Li₂Mg₆Pd (#164) was studied in r2SCAN meta-GGA, where its width of hyperbolic range equals 0.00 eV and its mean interband ε2 from 800 to 2500 nm equals 22.
Within r2SCAN+rVV10, a-Te₇₀Ge₁₈Si₁₂ (remark: a learned potential made the glass) is found to have a density of 5.02 g/cm³.
BaNb₂F₁₁ (#72) was studied in r2SCAN meta-GGA, where its site moments (Nb) equals 0.24 μB.
Within HSE06 + spin-orbit coupling, Hg0.4375Zn0.5625Se/Cd0.875Mg0.125S0.8125Te0.1875 on InP(001) is found to have an electron barrier from the first layer into the second of 0.445 eV, a hole barrier from the first layer into the second of 0.335 eV, a computed first layer's gap of 0.986 eV and a computed second layer's gap of 1.766 eV.
KMg₃AlSi₃O₁₀(OH)₂ (#1) was studied in r2SCAN meta-GGA, where its hole mass (at 14° from the normal to the bc plane) equals 4.0 m_e and its hole mass (at 14° from b) equals 4.2 m_e.
Within DFT (PBEsol), MnCo3Pd (Imm2) (-1.2% biaxial strain in the (010) plane) (remark: doubtful) is found to have a longest distance from Mn to its first shell of neighbours of 2.556 Å and a strain normal to the (010) plane of 1.406 %.
Within r2SCAN+rVV10 shifted to the HSE06 gap, FrAgThS₃ (#63) is found to have a refractive index at long wavelengths of 2.30, an electronic permittivity of 5.28, a refractive index at 589 nm of 2.42, a birefringence at long wavelengths of 0.160, a birefringence at 589 nm of 0.199 and a Abbe number of 14.
Within r2SCAN+rVV10 shifted to the HSE06 gap, C4H18B12 (C2/c) is found to have a refractive index at long wavelengths of 1.79, an electronic permittivity of 3.19, a refractive index at 589 nm of 1.81, a birefringence at long wavelengths of 0.032, a birefringence at 589 nm of 0.032 and a Abbe number of 39.
Within r2SCAN meta-GGA, gamma-brass Ir₂Zn₁₁ is found to have a formation energy of -0.23 eV per atom.
Within r2SCAN meta-GGA, Zr₂N (#164) is found to have a mean Bader basin volume (Zr) of 17.7 Å³ and a mean Bader basin volume (N) of 12.5 Å³.
LiH4PCO3 (P21/c) (+2.4% uniaxial strain along [010], other dimensions held) was studied in r2SCAN+D3(BJ)-ATM, where its mean electron effective mass equals 0.62 electron masses.
BiInS₃ (#40) was studied in r2SCAN+rVV10 (remark: has imaginary modes), where its most imaginary phonon frequency equals -13 cm-1, its highest phonon frequency equals 303 cm-1 and its highest longitudinal phonon frequency at gamma equals 299 cm-1.
Within r2SCAN meta-GGA, La₅In₄Ge (#123) is found to have a permittivity at 633 nm (ε1) of -3.1 and a permittivity at 633 nm (ε2) of 23.
Within derived from r2SCAN and from AFQMC on cohesion (with the RPA's size correction), Ca₃BN₃ (#123) is found to have a cohesive energy by AFQMC per volume of 0.3361 eV/Å³.
Within r2SCAN meta-GGA, NbFeCoIr (#47) is found to have a permittivity at 633 nm (ε1) of 16 and a permittivity at 633 nm (ε2) of 49.
ZrCo₂P₂(100) (#139) (slab thickness = 7.3 Å) was studied in HSE06 hybrid DFT (remark: doubtful: it includes the strain energy of another functional's geometry), where its surface energy equals 2.17 J/m².
Mg₂V₂O₇ (#15) was studied in r2SCAN meta-GGA, where its electronic permittivity equals 3.36, its ionic permittivity equals 3.72, its refractive index equals 1.83, its birefringence equals 0.084, its reflectance below the gap equals 0.086 and its electronic polarisability equals 15.4 Å³ per formula unit.
Within HISS, AgCuHgGeSe₄ (#82) ((100)-plane biaxial strain: -1%) is found to have a volume of 24.4 Å³ per atom.
NiFe₃Sn₂(PO₄)₆ (#146) was studied in r2SCAN+U, where its electron density of states mass equals 13 m_e, its effective density of conduction states at 300 K equals 1.2e+21 per cm³, its distance to the next conduction band of its spin equals 0.27 eV, its distance to the conduction bottom of the other spin equals 0.18 eV, its hole density of states mass equals 17 m_e and its effective density of valence states at 300 K equals 1.8e+21 per cm³.
Ca₃Au₂Al₉ (#71) was studied in r2SCAN meta-GGA, where its wavelength (dip in reflectance) equals 740 nm and its reflectance (dip in reflectance) equals 56 %.
K₃NpO₄(O₂) (#14) was studied in r2SCAN meta-GGA, where its mean on site force constant (K) equals 45 N/m, its mean on site force constant (Np) equals 842 N/m and its mean on site force constant (O) equals 175 N/m.
Within r2SCAN shifted to the HSE06 gap, Ag₂SeO₃ (#14) is found to have a refractive index at long wavelengths of 2.09, an electronic permittivity of 4.38, a refractive index at 589 nm of 2.16, a birefringence at long wavelengths of 0.082, a birefringence at 589 nm of 0.085 and a Abbe number of 23.
Within r2SCAN meta-GGA, BaVO₃ (#65) is found to have a formation energy of -2.94 eV per atom.
Y₈Pt₃AsTe₄ (#166) was studied in r2SCAN+rVV10, where its reflectance (450 nm) equals 36 %, its reflectance (550 nm) equals 30 %, its reflectance (633 nm) equals 21 % and its reflectance (650 nm) equals 20 %.
Within r2SCAN+rVV10, a-ZrO₂-La₂O₃-SiO₂ (molar ratio 68.2:17.6:14.1) (remark: a learned potential made the glass) is found to have a density of 5.43 g/cm³.
LaRh₂Al₉ (#141) was studied in r2SCAN meta-GGA, where its unscreened plasma energy of free electrons equals 2.46 eV, its least unscreened plasma energy over polarisations equals 1.88 eV, its lowest plasmon equals 15.96 eV, its plasmonic quality −ε1/ε2 at 633 nm equals 0.02, its sunlight absorbed by an opaque piece equals 37 % and its daylight through a 10 nm film equals 17 %.
ScAlSn (Cmcm) was studied in r2SCAN meta-GGA, where its elastic constant (C11) equals 140 GPa, its elastic constant (C12) equals 62.3 GPa, its elastic constant (C13) equals 35.9 GPa, its elastic constant (C22) equals 103 GPa, its elastic constant (C23) equals 31.4 GPa and its elastic constant (C33) equals 196 GPa.
V_O migration in rutile SnO₂ (q = +2) was studied in CCSD(T) embedded in RPA+ (remark: not checked against measurements), where its migration barrier (one hop, over the second shortest distance, 2.92 Å) equals 1.41 eV.
Within r2SCAN+U, La2NiPtO6 (P21/c) is found to have a bulk modulus of 169 GPa.
BaCuIn (#187) was studied in HSE06 hybrid DFT, where its lowest optical phonon at the zone centre (negative if imaginary) equals 87.49 cm⁻¹.
TlFeO₃ (#62) was studied in r2SCAN+U, where its volume equals 11.4 Å³ per atom. In the lab, TlFeO3 (Pnma) shows a volume of 11.28 Å³/atom (diffraction).
MgHgSe₂ (#31) (temperature: 300) was studied in Boltzmann equation in the hybrid HSE06, where its mean lattice thermal conductivity at 300 K by the Boltzmann equation in HSE06 equals 1.54 W/(m K), its lattice thermal conductivity in its worst direction at 300 K by the Boltzmann equation in HSE06 equals 1.02 W/(m K), its ratio of the best direction's lattice thermal conductivity to the worst's at 300 K by the Boltzmann equation in HSE06 equals 1.90, its mean width of the phonons, as a share of their frequency, at 300 K by the Boltzmann equation in HSE06 equals 3.64 % and its share of the lattice thermal conductivity that is tunnelling between modes at 300 K by the Boltzmann equation in HSE06 equals 5.85 %.